First-principles data

compound & space group & system & method & coefficient of the T-linear term in the electronic heat capacity [mJ/(mol K²)] & measured \\
\hline
Mn3Ir3CrV & P-6m2 & - & PBEsol+DMFT & 40.136 & - \\
CsCl-type cobalt monosilicide (CoSi) & - & strained +6.75% in shear between [001] and [110] & PBEsol+DMFT & 6.678 & CoSi (P213): Sommerfeld coefficient 1 mJ/(mol K²) (at a low temperature, from the heat capacity, on a single crystal) \\
ScPdNiGa & F-43m & - & PBEsol+DMFT & 5.840 & - \\
AlIr2Mo & P4/mmm & (110) surface plane, 4.0 Å slab & PBEsol+DMFT & 11.332 & - \\